DFT results

| crystal | symmetry | case | functional | remark | result | measured |
|---|---|---|---|---|---|---|
| YHf2N3 | P-3m1 | - | DFT (r2SCAN) | - | width of hyperbolic range 0.00 eV; mean interband ε2 from 800 to 2500 nm 11 | - |
| Fe2CoRh | P4/mmm | - | DFT (r2SCAN) | - | mean Bader basin volume (Fe) 10.7 Å³; mean Bader basin volume (Co) 12.3 Å³; mean Bader basin volume (Rh) 16.4 Å³ | - |
| T-GdTaO4 | - | - | DFT (r2SCAN) | - | Neel temperature 2.2 K; mean field temperature 3.3 K; Curie Weiss temperature -3.2 K; magnon bandwidth 0.25 meV; fastest magnon speed 0.098 km/s; slowest magnon speed 0.08 km/s | GdTaO4 (C2/c): Curie-Weiss temperature = -2.77 K (fitted from 50 to 300 K, by magnetic susceptibility, on a polycrystal) |
| Ba2Pd4GaAs3 | P-4m2 | - | DFT (r2SCAN) | - | reflectance (450 nm) 25 %; reflectance (550 nm) 55 %; reflectance (633 nm) 56 %; reflectance (650 nm) 56 % | - |
| C20H10F2N2O2 | P-1 | - | r2SCAN+rVV10 | - | hole mass (at 12° from [101]) 1.9 m_e; hole mass (at 11° from [110]) 12 m_e | - |
| amorphous Ga26Ge12Te62 (at.%) | - | - | r2SCAN+rVV10 | a learned potential made the glass | density 5.33 g/cm³ | - |
| Ba5Pa3O12 | P-62m | - | DFT (r2SCAN) | - | volume 18.4 Å³/atom | - |
| MgPtAu2O4 | P2/m | p-type carriers | r2SCAN + spin-orbit coupling | The undoped crystal's own electrons and holes change the coefficient by 10 μV/K or more up to 10¹⁹ per cm³ at 300 K, up to 10¹⁹ at 600 K and up to 10²⁰ at 900 K, and the second set's often at heavier doping and lower temperature too. Those values hang on the gap, and on giving electrons and holes the same relaxation time. r2SCAN usually makes a gap too narrow. HSE06 gives these bands a gap of 0.75 eV | Seebeck coefficient at 900 K (doping 1e+18 per cm³) 17 μV/K; Seebeck coefficient at 900 K (doping 1e+19 per cm³) 31 μV/K; Seebeck coefficient at 900 K (doping 1e+20 per cm³) 117 μV/K; Seebeck coefficient at 900 K (doping 1e+21 per cm³) 99 μV/K | - |
| BaMo2O3(PO4)(P2O7) | Cc | - | r2SCAN+U and HSE06 | - | largest shear thickness coupling k2 0.5 %; largest clamped film e31f 0.15 C/m²; largest harvesting figure 0.2 GPa | - |
| Sc3Ru2Ir | P4/mmm | - | DFT (r2SCAN) | - | mean Bader basin volume (Sc) 9.8 Å³; mean Bader basin volume (Ru) 22.3 Å³; mean Bader basin volume (Ir) 24.0 Å³ | - |
| amorphous Si66N34 (density 2.551 g/cm³) | - | - | r2SCAN+rVV10 | a learned potential made the glass | Cahill-Pohl minimum thermal conductivity at 300 K 1.3 W/(m K); Cahill-Pohl minimum thermal conductivity at high temperature 1.7 W/(m K); longitudinal speed of sound 8.71 km/s; transverse speed of sound 5.12 km/s | - |
| calcium-ferrite-type CaGa2O4 | Pnma | - | DFT (r2SCAN) | - | rms displacement at 298 K (O, a) 0.068 Å; rms displacement at 298 K (O, b) 0.065 Å; rms displacement at 298 K (O, c) 0.067 Å | - |
| amorphous HfO2–ZrO2–TiO2 (47 mol% HfO2, 40 mol% ZrO2, 13 mol% TiO2) | - | - | r2SCAN+rVV10 | a learned potential made the glass | harmonic heat capacity (100 K) 0.139 J/(g K); harmonic heat capacity (150 K) 0.216 J/(g K); harmonic heat capacity (200 K) 0.277 J/(g K); harmonic heat capacity (250 K) 0.322 J/(g K); harmonic heat capacity (300 K) 0.355 J/(g K); harmonic heat capacity (400 K) 0.397 J/(g K) | - |
| MgCd4Se5 | I-4 | - | r2SCAN+rVV10 shifted to the HSE06 gap | - | refractive index at long wavelengths 2.39; electronic permittivity 5.70; refractive index at 589 nm 2.67; birefringence at long wavelengths 0.000; birefringence at 589 nm 0.003; onset of direct absorption at 1 per μm 1.96 eV | - |
| Ba2Mg12Zn5 | R-3m | - | DFT (r2SCAN) | - | mean Bader charge (Ba) 1.00 e; mean Bader charge (Zn) -2.25 e | - |
| SrLaAgGe | F-43m | - | DFT (r2SCAN) | - | permittivity at 633 nm (ε1) 6.9; permittivity at 633 nm (ε2) 19 | - |
| Zr2V3Fe | R-3m | - | DFT (r2SCAN) | - | colour CIELAB (L*) 83; colour CIELAB (a*) 0.00; colour CIELAB (b*) 4; colour CIELAB (C*) 4 | - |
| L10 CrPt | P4/mmm | (100) surface | DFT (r2SCAN) | - | surface energy 2.55 J/m2 | - |
| AgCu3F9 (010) surface | P2_1/m | outermost layer AgF2 (out of AgF3), subsurface 3 F | DFT (r2SCAN) | - | work function 7.04 eV | - |
| CaPbBi2Mn4Al2O16 | P1 | - | r2SCAN+U+rVV10 | - | formation energy -2.16 eV/atom | - |
| TaFeGa | Imma | - | DFT (r2SCAN) | - | sizes of spin moments (with spin-orbit coupling, Fe) 2.32 μB; net spin moment (with spin-orbit coupling) 2.27 μB per formula unit | - |
| TiNiP (100) surface | Pnma | outermost layer Ti, subsurface Ni | DFT (r2SCAN) | - | work function 3.00 eV | - |
| LiAgCuTaTe4 | P222 | - | MS1 | - | formation energy -0.41 eV/atom | - |
| CuBe2O3 | P4_2/mmc | double counting: following, bands: pbesol, kelvin: 600 | PBEsol+DMFT at 600 K | - | magnetic ions' share of the states at the poorer edge of the gap by DMFT, taken as 0 if there is no gap or a wide band sets it 37 % | - |